The measured ionization energy of tantalum (Ta) is 728 kJ/mol.

Tables give the ionization energy of tungsten (W) as 759 kJ/mol.

The ionization energy of the rhenium (Re) atom is 756 kJ/mol.

The ionization energy of osmium (Os) is 814 kJ/mol.

Tables give the ionization energy of iridium (Ir) as 865 kJ/mol.

The ionization energy of platinum (Pt) is 864 kJ/mol.